At the hybrid DFT (HSE06) level, YPaC$_2$ (yttrium protactinium carbide) (#166) shows an average volume per atom of 16.5 Å³/atom.
According to r2SCAN+rVV10, Bi2MgMnSe4Br2 (C2/m) has an average volume per atom of 25.9 Å³/atom.
At the DFT (r2SCAN) level, PbInIO$_6$ (#149) shows an average volume per atom of 15.0 Å³/atom.
According to DFT (r2SCAN), Ca$_2$Ni$_3$Rh intermetallic (#166) has an average volume per atom of 15.6 Å³/atom.
At the DFT (PBEsol) level, Cu$_6$Pd$_2$BiSb (copper palladium bismuth antimonide) (#187) shows an average volume per atom of 16.0 Å³/atom.
According to DFT (r2SCAN), Sr$_2$CmNbO$_6$ (#14) has an average volume per atom of 14.6 Å³/atom.
According to DFT (PBEsol), MgAl$_2$Te$_4$ (magnesium aluminum telluride) (#125) has an average volume per atom of 28.7 Å³/atom.
At the r2SCAN+U+rVV10 level, Cs$_2$KCr$_2$Br$_7$ (cesium potassium chromium bromide) (#139) shows an average volume per atom of 32.2 Å³/atom.
At the DFT (r2SCAN) level, Y$_5$Ru$_3$ intermetallic (#12) shows an average volume per atom of 23.8 Å³/atom.
According to DFT (PBEsol), Sc$_2$Hf$_2$Ir$_3$ intermetallic (#12) has an average volume per atom of 18.6 Å³/atom.
In the lab, C13H10N4O5 (C2) at ambient pressure shows a volume of 9.89 Å³/atom (120 K, diffraction). According to r2SCAN+D3(BJ), C13H10N4O5 (C2) (at 2 GPa) has an average volume per atom of 8.7 Å³/atom.
At the DFT (r2SCAN) level, Be$_6$GeSi$_4$O$_{12}$ (#217) shows an average volume per atom of 9.9 Å³/atom.
According to r2SCAN+rVV10, Cs2PrErSe4 (P2/m) has an average volume per atom of 33.0 Å³/atom.
At the DFT (PBEsol) level, Hf$_2$TaMoSi$_2$ (hafnium tantalum molybdenum silicide) (#31) shows an average volume per atom of 16.7 Å³/atom.
Experiment gives NbZn2 (P63/mmc) a volume of 15.02 Å³/atom (diffraction). At the DFT-LDA level, NbZn$_2$ intermetallic (#139) shows an average volume per atom of 14.1 Å³/atom.
According to HISS, Y$_2$Mn$_2$Ga$_2$B (yttrium manganese gallium boride) (#12) (biaxially strained by -0.5% in the (100) plane) (remark: doubtful: it relaxed to a cell whose proportions differ from the given one's by over 8%) has an average volume per atom of 16.7 Å³/atom.